Reported measurements

Researchers measured LiVO2 (R-3m, hexagonal axes, 12 atoms per cell, 298 K) and found that its unit cell volume is 103.1 Å³. Researchers measured Sr2Cu3(ClO2)2 (I4/mmm, 22 atoms per cell) and found that its unit cell volume is 372.8 Å³. Researchers measured Cs3HSe2O8 (P21/m, Z = 2, diffraction) and found that its unit cell volume is 529.5 Å³. When PrZr2F11 (Ibam, Z = 4, 293 K, diffraction) is measured, the unit cell volume is 841.3 Å³.